Q: What does r²SCAN+rVV10 give for NbCsS₄ (space group C2/c)?
A: The electron effective mass for density of states calculations is 2.2 mₑ, the effective density of states in the conduction band at room temperature is 8e+19 cm⁻³, the energy separation between the two lowest conduction bands is 0.96 eV, the effective mass (holes) is 2.8 mₑ, the m*_DOS,h is 7.3 mₑ and the effective density of states in the valence band at room temperature is 5e+20 cm⁻³.

Task: estimate the PET-MAD-S 1.6 (machine-learned potential) result for a (001)-oriented AuRa₂O₃ surface (space group Immm) (6.7 Å thin film).
Answer: surface energy γ 0.42 J/m²

Task: estimate the r²SCAN+rVV10 result for Ca₂SrGeI₂ (space group Fddd).
Answer: calculated energy gap 0.89 eV

Task: estimate the PBEsol+DMFT result for MgZr4Co5 (space group P4/mmm) (on the lattice of MgTi4Co5).
Answer: highest long-lived on-site d-electron moment in the paramagnetic (PM) phase 0.283 μ_B, maximum equal-time d-shell moment 1.431 μ_B and quasi-particle mass in units of the bare band mass 1.338

In experiments on AuSn (P63/mmc), the formation enthalpy is -30.5 kJ/mol (at 273 K, by metal solution calorimetry).
Q: What does r²SCANh give for delta-AuSn (space group P63/mmc)?
A: The formation energy from the elements is -0.11 eV per atom.

Q: What does GGA-PBEsol give for Ni₂GeSb (space group P6̄m2) (remark: without LO-TO splitting)?
A: The top zone-centre optical mode is 304 cm⁻¹.

Q: What does GGA-PBEsol give for SnCdPb₂Te₄ (space group R3m)?
A: The formation energy from the elements is -0.32 eV per atom.

Task: estimate the r²SCAN result for a (100)-oriented Rh surface (space group Fm3̄m).
Answer: surface energy γ 2.67 J/m²

Task: estimate the r²SCAN result for Mg2InNbN4 (space group Pmn21).
Answer: powder SHG coefficient 5.94 pm/V, d_max for E(2ω) ∥ E(ω) 7.65 pm/V and Miller's delta 0.068 pm/V

Q: What does r²SCAN give for Ga₇Ir₄Ca₃ (space group C2/m)?
A: The interband contribution to ε2 at 3 eV is 11 and the interband contribution to ε2 at 5 eV is 6.4.

Task: estimate the GGA-PBEsol result for PbTiF6 (space group Fm-3m).
Answer: effective mass of electrons 4.07 mₑ

Task: estimate the r²SCAN result for Zn₂Cu₂Ba₃P₄ (space group P3̄m1).
Answer: formation energy from the elements -0.85 eV per atom